compound	space group	system	lab value	method	result
monoclinic Ca6Se3O2	C2/m	-1% equibiaxial strain in (001)	-	GW (G₀W₀@HSE06)	calculated minimum direct band gap 1.748 eV
trigonal SnTlYI6	P312	using the YTlGeI6 cell parameters	-	evGW0@r²SCAN	calculated minimum direct band gap 4.158 eV
cubic NbAlPb2O6	Fm-3m	-	-	DD-PBE0	calculated minimum direct band gap 4.147 eV
GeSi3	P-6m2	-	-	hybrid DFT (HSE06)	calculated minimum direct band gap 1.344 eV
NaAsS2	C2/c	(100) surface, 13.2 Å film	bulk NaAsS2 (P21/c): band gap 2.23 eV	r²SCAN+rVV10	calculated minimum direct band gap 1.848 eV
orthorhombic GaAl2PAs2	Imm2	sheared by +6.75% between the [100] and [001] axes	-	HSE06+D3(BJ)	calculated minimum direct band gap 2.213 eV
trigonal BiRb3As6Se12	P-3	using the K3BiAs6Se12 cell parameters	-	DFT (r2SCAN)	calculated minimum direct band gap 1.822 eV
tetragonal TaCs3Se4	I-42m	-	-	hybrid DFT (HSE06)	calculated minimum direct band gap 3.146 eV; hole conductivity effective mass (directional harmonic mean) 2.256 mₑ
monoclinic Hg7MgO8	Cm	-	-	PBE0@PBE	calculated minimum direct band gap 1.611 eV
rhombohedral AlLuIn2S6	R3	-	-	optB88-vdW	calculated minimum direct band gap 1.461 eV
rhombohedral Sr2STe	R3m	using the Ba2STe cell parameters	-	DFT (r2SCAN)	calculated minimum direct band gap 2.224 eV
trigonal Hf2ZrSSe5	P3m1	-	-	r²SCAN+rVV10	calculated minimum direct band gap 1.405 eV
orthorhombic TaLaO4	Pbca	-	-	hybrid DFT (HSE06)	calculated minimum direct band gap 3.979 eV
cubic AlNaCs2F6	Fm-3m	-	-	GW (G₀W₀@PBE)	calculated minimum direct band gap 10.47 eV
rhombohedral P	R-3m	ε_[0001] = +1.2%, uniaxial	unstrained P (black phosphorus, Cmce): band gap 0.3 eV (direct)	r²SCAN+D3(BJ)	calculated minimum direct band gap 3.047 eV
rhombohedral Al3PO7	R3m	-	-	DD-RSH-CAM	calculated minimum direct band gap 10.02 eV
monoclinic In2HfF8	C2/m	-	-	evGW0@r²SCAN	calculated minimum direct band gap 6.680 eV
tetragonal Ga3NAs2	I-4m2	+0.8% equibiaxial strain in (001)	-	hybrid DFT (HSE06)	calculated minimum direct band gap 0.330 eV
monoclinic AuLaTe2	C2/m	-	-	hybrid DFT (HSE06)	calculated minimum direct band gap 1.522 eV
cubic Sr2Si	Fm-3m	-1.6% biaxial strain in the (001) plane	-	HSEsol	calculated minimum direct band gap 0.598 eV
CsCdCO3F	P-6m2	-	-	PBEsol+D3(BJ)	calculated minimum direct band gap 1.631 eV
orthorhombic ScI3	Cmcm	-	-	SCAN+rVV10	calculated minimum direct band gap 1.980 eV
BaScAgS2Se	Cmcm	at 3 GPa	-	DFT (r2SCAN)	calculated minimum direct band gap 1.500 eV
monoclinic Sn3Ge2S5Se5	Cm	2D slab, 2 layers thick	-	rVV10	calculated minimum direct band gap 0.190 eV
Hg3Be5S7Se	P3m1	+0.8% biaxial strain in the (10-10) plane	-	hybrid DFT (HSE06)	calculated minimum direct band gap 1.230 eV; energy relative to the unstrained structure 1.351 meV per atom; average in-plane normal stress (+ tensile, − compressive) 1.259 GPa
rhombohedral BaCO3	R3m	-0.5% equibiaxial strain in (0001)	-	HSEsol	calculated minimum direct band gap 6.475 eV; energy relative to the unstrained structure 0.294 meV per atom; average in-plane normal stress (+ tensile, − compressive) -0.524 GPa
orthorhombic CeSr2O4	Pbam	(100) facet, 9.1 Å thick film	-	hybrid DFT (HSE06)	calculated minimum direct band gap 3.419 eV
trigonal Nb2SrO6	P-31m	-	Nb2SrO6 (P21/c): band gap 4.18 eV (powder, UV-vis diffuse reflectance absorption edge)	rSCAN	calculated minimum direct band gap 4.256 eV
wurtzite MgTe	P6_3mc	-	band gap 3.49 eV (β, wurtzite, direct)	DFT-LDA	calculated minimum direct band gap 2.433 eV
monoclinic WYN3	P2_1/m	-	-	hybrid DFT (HSE06)	calculated minimum direct band gap 2.339 eV
rhombohedral PbZrMg2O6	R3	under biaxial strain of +3% in the (0001) plane, other dimensions fixed	-	RS-DDH	calculated minimum direct band gap 4.109 eV
rhombohedral Cd4RbP2Sb	R-3m	using the RbCd4P2As cell parameters	-	HSEsol+SOC	calculated minimum direct band gap 0.172 eV